Calculated properties

Q: What does DFT-r2SCAN give for Na4Y3InO8 in R-3m?
A: The r2SCAN gap without the coupling is 3.63 eV.

Q: What does DFT-r2SCAN give for triclinic C21H25NO6 in P1, No. 1?
A: The r2SCAN gap without the coupling is 3.51 eV.

Task: estimate the DFT-r2SCAN result for monoclinic BiNa2S4Sb in P2/m, No. 10.
Answer: r2SCAN gap without the coupling 1.35 eV

Q: What does DFT-r2SCAN give for monoclinic I2Pb4Te3 in C2/m, No. 12?
A: The r2SCAN gap without the coupling is 1.40 eV.

Task: estimate the DFT-r2SCAN result for LiAlGe in F-43m.
Answer: r2SCAN gap without the coupling 0.30 eV

Task: estimate the DFT-r2SCAN result for tetragonal CuPSe4Tl2 in I-4, No. 82.
Answer: r2SCAN gap without the coupling 0.96 eV

Q: What does DFT-r2SCAN give for triclinic C17H16ClN2O2P in P-1, No. 2?
A: The r2SCAN gap without the coupling is 2.87 eV.

Q: What does DFT-r2SCAN give for triclinic AlCa2FO9Si2Ti in P-1, No. 2?
A: The r2SCAN gap without the coupling is 3.64 eV.

Q: What does DFT-r2SCAN give for tetragonal AgF4Y in I4_1/amd, No. 141?
A: The r2SCAN gap without the coupling is 3.10 eV.

Q: What does DFT-r2SCAN give for Na2LuMoO4(PO4) in Ibca?
A: The r2SCAN gap without the coupling is 4.55 eV.

Task: estimate the DFT-r2SCAN result for orthorhombic tellurium trioxide in Pnma, No. 62.
Answer: r2SCAN gap without the coupling 1.90 eV
Experimentally, TeO3 (VF3-type rhombohedral (phase I, beta-TeO3), R-3c) has a band gap of 3.25 eV (powder).

Task: estimate the DFT-r2SCAN result for tetragonal BeIn2Po4 in I-4, No. 82.
Answer: r2SCAN gap without the coupling 0.66 eV

Q: What does DFT-r2SCAN give for monoclinic Ca2NPZn in P2_1/m, No. 11?
A: The r2SCAN gap without the coupling is 1.18 eV.

Q: What does DFT-r2SCAN give for Sr2NF in R3m?
A: The r2SCAN gap without the coupling is 1.81 eV.

Q: What does DFT-r2SCAN give for tetragonal Ca2Cl7Cs2Tl in I4/mmm, No. 139?
A: The r2SCAN gap without the coupling is 5.08 eV.

Task: estimate the DFT-r2SCAN result for orthorhombic lanthanum dititanate in Cmc2_1, No. 36.
Answer: r2SCAN gap without the coupling 3.29 eV
In experiments on La2Ti2O7 (P21), the optical gap is 4.0 eV.